Simulation summary

When a disordered solid solution of Ti0.625Zr0.375O2 (space group Pbca) is calculated with DFT-HSE06, the calculated fundamental gap including spin–orbit effects is 4.20 eV and the calculated bowing parameter b of the energy gap is 1.10 eV.
When LaY6Pd3 (space group Cmc21) is calculated with DFT-r2SCAN, the average La Bader charge is 0.64 e, the average Y Bader charge is 1.20 e and the average Pd Bader charge is -2.60 e.
We ran DFT-r2SCAN on TlSrO2Cl (space group P21/m) and found that its b-axis hole effective mass is 2.4 m_e and its hole eff. mass (2° from c) is 5.0 m_e.
When SrNi3Ga2 (space group P6/mmm) is calculated with DFT-r2SCAN, the average Sr Bader charge is 1.32 e, the average Ni Bader charge is -0.44 e and the average Ga Bader charge is 0.00 e.
When C2H10N12O (space group P-1) is calculated with r²SCAN+rVV10, the effective mass of electrons along the crystallographic a axis is 2.5 m_e and the effective mass of electrons at an angle of 7° to [11−1] is 40 m_e.
When ordered NiGa0.2Al0.8 (space group P4/mmm) is calculated with DFT-r2SCAN, the PDOS(E_F) of nickel 3d orbitals per eV per atom of Ni is 0.46, the PDOS(E_F) of gallium 4s orbitals per eV per atom of Ga is 0.049, the PDOS(E_F) of gallium 4p orbitals per eV per atom of Ga is 0.24 and the PDOS(E_F) of aluminum 3p orbitals per eV per atom of Al is 0.23.
We ran DFT-r2SCAN on Li7Nb12O24 (space group P-1) (remark: metallic, and in good metals electrons carry most of the heat) and found that its Pugh's ductility index (B/G) is 1.73, its speed of sound (longitudinal) is 6.33 km/s, its shear sound velocity is 3.62 km/s, its average acoustic velocity is 4.02 km/s, its T_D is 540 K and its κ_L,min is 1.5 W/mK.
When Y3CuGeS7 (space group P63) (temp. 300 K) is calculated with DFT-r2SCAN, the lattice thermal conductivity (k_L) is 2.0 W/mK, the κ_L (isotopically pure) is 2.1 W/mK, the polycrystalline lattice thermal conductivity (100 nm grain size) is 1.4 W/mK, the lattice thermal diffusivity (D_lat) is 1.1 mm²/s, the isochoric heat capacity Cv is 1.83 MJ/(m³ K) and the heat-capacity-weighted anharmonic linewidth (% of frequency) is 2.0.
We ran HSE06 + spin-orbit coupling on In0.625Al0.375As0.6875P0.3125/InP, pseudomorphic on InP(001) and found that its ΔE_c (InP relative to In0.625Al0.375As0.6875P0.3125) is -0.180 eV, its ΔE_v (In0.625Al0.375As0.6875P0.3125 relative to InP) is 0.159 eV, its calculated band gap E_g of In0.625Al0.375As0.6875P0.3125 is 1.405 eV and its calculated band gap E_g of InP is 1.384 eV.
We ran r²SCAN+rVV10 with HSE06 band edges on NaCl-type HoS(100) on tetragonal K2UO4(001) (remark: this method failed a lab check: a barrier's change between two metals on one substrate; 4f levels left out) and found that its n-type barrier height is 0.62 eV and its p-type barrier height is 2.67 eV.
We ran DFT-PBEsol on SbAs (space group R3m) and found that its lattice parameter a is 4.056 Å and its lattice parameter c is 10.547 Å. In the lab, it shows a = 4.066, c = 10.889 Å (single crystal, 295 K, single-crystal X-ray diffraction).
We ran DFT-r2SCAN on rhombohedral BaTiO3 and found that its dω/dP of the highest-frequency phonon is -4.1 cm-1/GPa, its Grüneisen parameter of the highest-frequency mode is -0.86, its minimum mode Grüneisen parameter for frequencies at or above 50 cm-1 is -5.64 and its elastic bulk modulus is 114 GPa. Experimentally, it has a bulk modulus of 124 GPa (rhombohedral perovskite, 175 K, high-pressure neutron powder diffraction).
We ran r²SCAN+rVV10 on Sr2Ca2Bi2Se (space group I4/mmm) (under 4 GPa) and found that its photon energy at which the absorption coefficient reaches 10 μm⁻¹ is 1.596 eV, its R at 589 nm is 35.96 %, its index of refraction at 589 nm is 3.741, its imaginary part of the refractive index at 589 nm is 0.942, its index of refraction at 193 nm is 1.185 and its imaginary part of the refractive index at 193 nm is 1.710.
We ran CHGNet 0.3.0 (machine-learned potential) on Fe6GaTl (space group P4/mmm) (ε_biax = -1.5% in the (001) plane) (remark: doubtful: it relaxed to a cell whose proportions differ from the given one's by over 8%) and found that its strain energy E_s is 1.039 meV/atom and its mean biaxial stress (tension positive) is -0.859 GPa.
When an O interstitial (O_{i}) in ordered Mg0.25Zn0.75O (space group Cm) is calculated with r²SCAN with HSE06 band edges (remark: further charges may be stable), the transition level ε(2−/0) measured from the VBM is 2.70 eV and the transition level ε(2−/0) measured down from the CBM is 0.38 eV.
When TiV2Cu (space group P4mm) is calculated with DFT-r2SCAN, the ε_1 at 633 nm is 2.6 and the imaginary permittivity ε″ at 633 nm is 26.